Simulation summary

[r²SCAN+rVV10 with HSE06 band edges] Mg2Ga2SeS4 (P-3m1), Fe on the Mg site, in the growth that favours it most: formation energy with Fermi level at valence band top (charge +2) = 0.01 eV, formation energy with Fermi level at valence band top (charge +1) = -0.36 eV, formation energy with Fermi level at valence band top (charge 0) = 0.24 eV, formation energy with Fermi level at valence band top (charge -1) = 2.27 eV
[HSE06 + SOC] SrCuSbOSe2 (P2_1/m), hole transport: Seebeck coefficient at 900 K (doping 1e+18 per cm³) = 767 μV/K, Seebeck coefficient at 900 K (doping 1e+19 per cm³) = 568 μV/K, Seebeck coefficient at 900 K (doping 1e+20 per cm³) = 370 μV/K, Seebeck coefficient at 900 K (doping 1e+21 per cm³) = 175 μV/K
[LDA] Ti6Y2N (P-3m1) (remark: doubtful: the average over energy may be far from the value at the Fermi level itself, and can even change the other way): density of states within about 0.2 eV of the Fermi level = 1.244 states/eV per atom
[r2SCAN] ordered BeTe0.6Se0.4 (I-4m2): energy above hull = 34 meV/atom, cohesive energy = 3.71 eV/atom, density = 4.77 g/cm³, formation energy with spin-orbit coupling = -0.613 eV/atom
[r2SCAN] Gd3AlO (P4/mbm): largest atomic moment = 7.08 μB, magnetisation = 2.39 T, size of the spin polarisation at Fermi level = 28 %, lead of parallel spins over the best other order = 5 meV per magnetic atom
[r2SCAN] MgAg6Ge (P4/mmm): resistivity times mean free path along worst axis = 11.4 ×10⁻¹⁶ Ω m²
[r²SCAN+rVV10] Na2Ca3I8 (C2/m): mean Bader charge (Na) = 0.87 e, mean Bader charge (Ca) = 1.52 e, mean Bader charge (I) = -0.79 e
[r²SCAN with HSE06 band edges] La2AgP2O (C2/m), H interstitial, in the growth that favours it most: formation energy with Fermi level at valence band top (charge +1) = 1.29 eV, formation energy with Fermi level at valence band top (charge -1) = 1.78 eV
[r²SCAN shifted to the HSE06 gap] Sr3BN3 (P4/mmm): refractive index at long wavelengths = 2.24, electronic permittivity = 5.00, refractive index at 589 nm = 2.50, birefringence at long wavelengths = 0.507, birefringence at 589 nm = 0.815, onset of direct absorption at 1 per μm = 1.88 eV
[r2SCAN] Zr2Pt2AlSb (I-42d), at 600 K: lattice thermal conductivity (a) = 6.0 W/(m K), lattice thermal conductivity (b) = 6.0 W/(m K), lattice thermal conductivity (c) = 5.9 W/(m K)
[r2SCAN] ZnGa8Al2 (C2/m): nearest neighbours (Ga–Ga) = 2.54 Å, nearest neighbours (Zn–Ga) = 2.59 Å, nearest neighbours (Ga–Al) = 2.70 Å
[r²SCAN+rVV10] Ni(001) on top of WO3(001) (monoclinic tungsten trioxide structure): spacing = 1.46 Å
[r2SCAN] Be2Zn3SSe4 (R3m), at 6 GPa: static dielectric constant = 8.0
[r²SCAN+rVV10] ordered Ga0.5Al0.5Br2 (Pnna): mean Bader basin volume (Ga) = 24.5 Å³, mean Bader basin volume (Al) = 5.3 Å³, mean Bader basin volume (Br) = 38.4 Å³
[r²SCAN+U] Sr2CrPuO6 (P-1): electrons per atom (filled shells, Cr 3d) = 4.1, band centre from the valence band top (filled shells, Cr 3d) = -2.22 eV, electrons per atom (filled shells, Pu 6d) = 1.7, band centre from the valence band top (filled shells, Pu 6d) = -3.83 eV, electrons per atom (filled shells, Pu 5f) = 4.7, band centre from the valence band top (filled shells, Pu 5f) = -2.04 eV
[r2SCAN] TiTa (P2_1/m): shear modulus = 49.2 GPa, Young's modulus = 133 GPa, Poisson ratio = 0.35, density = 10.8 g/cm³, hydrostatic bulk modulus = 146 GPa, universal anisotropy index = 0.19
[r²SCAN+U] LiCaPuF8 (C2): magnetisation = 0.24 T
[r2SCAN] Ba5Rh2O9 (P321): rms displacement along one axis at 0 K (Ba) = 0.038 Å, rms displacement along one axis at 0 K (Rh) = 0.032 Å, rms displacement along one axis at 0 K (O) = 0.061 Å
[r²SCAN+U] SrMnO3 (Pm-3m): energy above hull = 40 meV/atom, density = 5.78 g/cm³
[r2SCAN] Pd3Cu13 (Amm2): volume = 12.2 Å³/atom
[r²SCAN+rVV10] K7P3 (R-3m): density = 1.91 g/cm³, energy above competing phases = 20 meV/atom, cohesive energy = 2.11 eV/atom
[r2SCAN] LaZn5Ga7 (Imm2): unscreened plasma energy of free electrons = 6.29 eV, least unscreened plasma energy over polarisations = 6.19 eV, lowest plasmon = 13.32 eV, plasmonic quality −ε1/ε2 at 633 nm = 1.0, sunlight absorbed by an opaque piece = 19 %, daylight through a 10 nm film = 12 %
[r²SCAN+rVV10] Pd(110) (Fm-3m) grown on AlAs(110) (F-43m) (remark: this method failed a lab check: work of separation): work of separation = 3.21 J/m²
[PBEsol] SnS2 (Pbca) (remark: without LO-TO splitting): highest zone-center phonon = 338 cm-1 [measured: SnS2 (P-3m1): highest zone-centre phonon 339 cm⁻¹ (single crystal, room-temperature far-infrared reflectivity)]
[r2SCAN] NaTlF4 (P3_121): bulk modulus = 66 GPa
[r2SCAN] Hf3VZn8 (R3m): states at the Fermi level per eV per atom of its element (Hf 5d) = 0.70, states at the Fermi level per eV per atom of its element (V 3d) = 0.46, states at the Fermi level per eV per atom of its element (Zn 3d) = 0.011
[r²SCAN+rVV10] Fm-3m SrCl2(111) on R-3m Ba3P2O8(0001): work of separation = 0.183 J/m², shortest distance across = 3.37 Å, interface dipole = 0.333 eV
[r²SCAN+rVV10] ordered CdSe0.8S0.2 (P3m1): density = 5.45 g/cm³, energy above competing phases = 5 meV/atom, cohesive energy = 2.79 eV/atom
[r2SCAN] ZnMnGa4S8 (P-4): rms displacement at 298 K (Zn, c) = 0.113 Å, rms displacement at 298 K (Zn, perpendicular to c) = 0.103 Å, rms displacement at 298 K (Mn, c) = 0.118 Å, rms displacement at 298 K (Mn, perpendicular to c) = 0.104 Å, rms displacement at 298 K (Ga, c) = 0.094 Å, rms displacement at 298 K (Ga, perpendicular to c) = 0.098 Å
[r2SCAN] Tl7Ca2Cd12Te9F17 (P-4m2): magnetic moment = 0.00 μB/atom
[r2SCAN] TaMn4Ga (F-43m): magnetic moment = 0.00 μB/atom
[r2SCAN] Ca4Ti4GeSi3O20 (P1) (remark: signs depend on the cell's orientation): electrons' part of the Pockels coefficient (r22) = -0.52 pm/V, electrons' part of the Pockels coefficient (r21) = 0.15 pm/V, electrons' part of the Pockels coefficient (r62) = 0.15 pm/V, electrons' part of the Pockels coefficient (r12) = -0.14 pm/V, electrons' part of the Pockels coefficient (r61) = -0.12 pm/V, electrons' part of the Pockels coefficient (r11) = 0.16 pm/V